Computed values

We ran DFT-PBEsol on Fe3Co4Ge (space group P4/mmm, #123) (4 GPa) and found that its lowest optical phonon at the zone centre (negative if imaginary) is 131.2 cm⁻¹.
When TaPt2 (space group Cmcm, #63) (uniaxial strain ε = -1.5% along [100]) is calculated with OFR2, the volume is 16 Å³/atom. In experiments on unstrained TaPt2 (Cmcm), the volume is 15.90 Å³/atom (diffraction).
We ran r2SCAN+SOC on holes in Sr2Ta2O7 (space group Cmc2_1, #36) and found that its Seebeck coefficient at 600 K (doping 1e+18 per cm³) is 777 μV/K, its Seebeck coefficient at 600 K (doping 1e+19 per cm³) is 578 μV/K, its Seebeck coefficient at 600 K (doping 1e+20 per cm³) is 381 μV/K and its Seebeck coefficient at 600 K (doping 1e+21 per cm³) is 190 μV/K.
We ran DFT (r2SCAN) on RbKMgCl4 (space group I4mm) and found that its lowest optical phonon at the zone centre (negative if imaginary) is 61.08 cm⁻¹, its mean electronic relative permittivity is 2.464, its long-wavelength refractive index (mean over directions) is 1.570 and its birefringence (extraordinary less ordinary index) is -0.011.
When Rb4K2BiSb (space group P-6m2) is calculated with hybrid DFT (HSE06), the computed least direct gap is 0.64 eV, the computed band gap with spin-orbit coupling is 0.21 eV and the computed least direct gap with spin-orbit coupling is 0.21 eV.
When Y2Sc4Ni3C3 (space group C2/c) is calculated with DFT (r2SCAN), the volume is 16 Å³/atom.
When SnO(SeO3) (space group Ima2, #46) (temp. 300 K) is calculated with DFT (r2SCAN), the isochoric heat capacity is 2.15 MJ/(m³ K).
We ran HSE06+SOC on holes in YScIn2O6 (space group R3, #146) and found that its Seebeck coefficient at 300 K (doping 1e+18 per cm³) is 809 μV/K, its Seebeck coefficient at 300 K (doping 1e+19 per cm³) is 611 μV/K, its Seebeck coefficient at 300 K (doping 1e+20 per cm³) is 413 μV/K and its Seebeck coefficient at 300 K (doping 1e+21 per cm³) is 218 μV/K.
When Al3NiRu (space group P3m1) is calculated with PET-OMat-S (machine-learned potential), the elastic constant C44 is 63.20 GPa, the Poisson's ratio (Hill average) is 0.292, the longitudinal speed of sound in a polycrystal is 6.457 km/s, the transverse speed of sound in a polycrystal is 3.502 km/s and the elastic Debye temperature is 473.5 K.
We ran DFT (r2SCAN) on Sr3P4O13 (space group P-1, #2) and found that its distance to the next valence band is 0.01 eV.
When Tl3AsSe3 (space group R3m, #160) is calculated with r2SCAN+rVV10, the density is 7.63 g/cm³, the energy above competing phases is -24 meV/atom and the cohesive energy is 2.97 eV/atom. Measurements on it find a density of 7.83 g/cm³.
We ran hybrid DFT (HSE06) on C11H17N5O5 (space group C2, #5) and found that its computed band gap is 4.0 eV.
We ran HSE06+SOC on holes in Ca2CdAs2 (space group Cmc2_1, #36) and found that its highest power factor over relaxation time (300 K) is 4.7 ×10¹⁰ W/(m K² s), its highest power factor over relaxation time (600 K) is 16 ×10¹⁰ W/(m K² s) and its highest power factor over relaxation time (900 K) is 30 ×10¹⁰ W/(m K² s).
We ran r2SCAN+U+rVV10 on TlMnSnBr6 (space group P312, #149) and found that its energy above hull is 85 meV/atom, its density is 4.72 g/cm³ and its formation energy with spin-orbit coupling is -0.898 eV/atom.
We ran DFT (r2SCAN) on LaCu5In7 (space group Imm2, #44) and found that its reflectance (450 nm) is 65 %, its reflectance (550 nm) is 68 %, its reflectance (633 nm) is 72 % and its reflectance (650 nm) is 72 %.
We ran hybrid DFT (HSE06) on C13H8ClNO4 (space group Cc) and found that its computed band gap is 3.3 eV.
When Nb3GeC2 (space group P63/mmc) is calculated with DFT (r2SCAN), the absorption of a small sphere in water (400 to 700 nm) is 17 μm²/μm³ and the absorption of a small sphere in water (700 to 1350 nm) is 4.4 μm²/μm³.
We ran DFT (r2SCAN) on the (100) CoTi2Si2 surface (space group P4/mbm, #127) (slab thickness = 11.8 Å) and found that its density of states within about 0.2 eV of the Fermi level is 0.483 states/eV per atom.
When Na2SrThCl8 (space group P2/m) is calculated with r2SCAN+rVV10 shifted to the HSE06 gap, the onset of direct absorption at 1 per μm is 5.61 eV, the computed onset above band gap is 0.39 eV, the onset of direct absorption at 10 per μm is 6.48 eV, the direct absorption at 589 nm is 0.00 per μm and the efficiency of an ideal solar cell 0.5 μm thick by direct absorption is 0.0 %.
When Co2Fe (space group C2/c) (+1.2% uniaxial strain along [010]) is calculated with vdW-DF2, the density of states within about 0.2 eV of the Fermi level is 0.979 states/eV per atom, the spin polarisation near the Fermi level is -64.50 % and the largest spin moment on one atom is 2.567 μB.
When MgO2 (space group Pnnm, #58) is calculated with PET-MAD-S 1.6 (machine-learned potential), the mean lattice thermal conductivity at 300 K is 39.02 W/(m K) and the mean lattice thermal conductivity at 300 K with a single isotope of each element is 41.05 W/(m K).
We ran DFT (r2SCAN) on Sc3ZrZn2 (space group P4/mmm, #123) and found that its bulk modulus is 77 GPa.
When Mg3Sc2Co2 (space group C2/m, #12) is calculated with DFT (r2SCAN), the volume is 18 Å³/atom.
We ran DFT (r2SCAN) on monoclinic Cu2SiS3 and found that its net magnetic moment is 0.0 μB/atom.